DFT results

* Al2 Ga1 P3 [P3m1, No. 156]: PBE0@PBE calculated direct band gap 3.637 eV
* δ-TiCu [P4/mmm, No. 123]: MACE-MPA-0 (machine-learned potential) enthalpy of formation -0.05 eV per atom [experimental value: TiCu (P4/nmm): formation enthalpy = -22.2 kJ/mol (powder, calorimetry)]
* Ni3 Pd2 Th1 [Cmmm, No. 65]: DFT (r2SCAN) maximum local moment m_max 0.50 μB, net magnetization 0.13 T, magnitude of the spin polarisation P at the Fermi energy 42 %, lowest energy among non-FM spin configurations, referenced to FM 12 meV per magnetic atom
* Al1 Ga1 Se3 [Cc, No. 9]: hybrid DFT (HSE06) calculated E_g 2.51 eV
* CdIn2S4 (cadmium indium sulfide) [I-4, No. 82]: hybrid DFT (HSE06) calculated direct band gap 2.54 eV [experimental value: CdIn2S4 (Fd-3m): smallest direct gap = 2.5 eV (300 K, reflectivity)]
* Os1 Si1 Zr1 [Ima2, No. 46]: DFT (r2SCAN) density 10.78 g/cm^3, atomization energy per atom 7.07 eV per atom, density of states at the Fermi level 0.31 per eV per atom
* hcp Ag [P63/mmc], +3% uniaxial strain along [1-100]: DFT-PBEsol (remark: without LO-TO splitting) highest-frequency Γ mode without LO–TO splitting 178 cm^-1
* Bi1 Ga2 Na1 O6 [R3, No. 146]: DFT (r2SCAN) enthalpy of formation -1.61 eV per atom
* Gd3RhIr2Sn3 [P-62m]: DFT (r2SCAN) density 11.38 g/cm^3, energy relative to the most stable decomposition products -2 meV atom⁻¹, atomization energy per atom 5.50 eV per atom, density of states at the Fermi level 0.65 per eV per atom
* HfSiC2 [R3m], +2% uniaxial strain along [0001], other dimensions held: DFT-PBEsol (remark: doubtful) conduction-band effective mass 0.63 m0
* Co2 Nb3 Tc1 [Fmm2, No. 42]: PBEsol with the coupling to phonons Sommerfeld constant γ 25.87 mJ/(mol K²)
* Al2 Co1 Cu1 [Fm-3m, No. 225]: DFT (r2SCAN) Θ_D (elastic) 510.4 K
* Ir1 Mn3 Pd2 [P2/m, No. 10]: DFT-PBE density 11.09 g/cm^3, energy relative to the most stable decomposition products 35 meV atom⁻¹, atomization energy per atom 4.68 eV per atom, density of states at the Fermi level 0.55 per eV per atom
* Cl1 La1 N2 Sr2 [P-3m1, No. 164]: DFT (r2SCAN) calculated E_g 1.42 eV
* Hg2 Li2 Zn1 [P4/m, No. 83]: DFT (r2SCAN) width of the spectral range with hyperbolic behavior 0.00 eV, metric chroma (C*) 1, L* 92, a* (CIE 1976 L*a*b*) -1, colour coordinate b* 0.00, minimum ħω_p over polarizations 7.00 eV
* NaPd3O6 [C2/m]: DFT (r2SCAN) calculated direct band gap 0.98 eV
* gamma-GaSe [R3m], sheet, 3 layers: SevenNet-l3i5+D3(BJ) (machine-learned potential) cleavage energy 0.32 J/m2
* Br2 I1 K1 [Pnma, No. 62]: r2SCAN+rVV10 density 3.98 g/cm^3, energy relative to the most stable decomposition products -28 meV atom⁻¹, atomization energy per atom 2.39 eV per atom
* Ga1 In1 S1 Se1 [R3m, No. 160], +1.5% [11-20] uniaxial strain: PBE+D3(BJ) hole conductivity effective mass (directional harmonic mean) 0.225 m0, strain-induced change in total energy 1.178 meV atom⁻¹, uniaxial stress σ (positive in tension) 1.047 GPa
* CuGaO2 (dopant: Mg, doping density: 10^20.55/cm³, growth: 500 °C at anion share 0.7 and Cu share 1): r2SCAN log₁₀(p/cm⁻³) 18.92
* Ca2PCl [R-3m]: PET-OMat-S (machine-learned potential) frequency of the lowest Γ-point optical mode (negative values denote imaginary frequencies) 79.06 cm^-1, mean κ_lat (T = 300 K) 2.150 W/(m K), 300 K lattice thermal conductivity (LTC) transverse to the c axis 2.571 W/(m K), c-axis phonon thermal conductivity κ_ph at T = 300 K 1.308 W/(m K), Tr(κ_L)/3 at 300 K with zero isotopic mass variance 2.182 W/(m K)
* SrHg(SCN)4 [I222]: DFT (r2SCAN) static dielectric constant κ 6.9
* Cr1 F1 O3 V1 [Amm2, No. 38], double counting: following, kelvin: 600: PBEsol+DMFT at 600 K share of the density of states projected onto magnetic ions at the poorer gap edge in dynamical mean-field theory (0 if there is no gap or a wide band sets it) 78 %
* Nb2ReRu3Ge2 [Pn-3m]: DFT (r2SCAN) maximum local moment m_max 0.24 μB, net magnetization 0.07 T, magnitude of the spin polarisation P at the Fermi energy 82 %, lowest energy among non-FM spin configurations, referenced to FM 0.0 meV per magnetic atom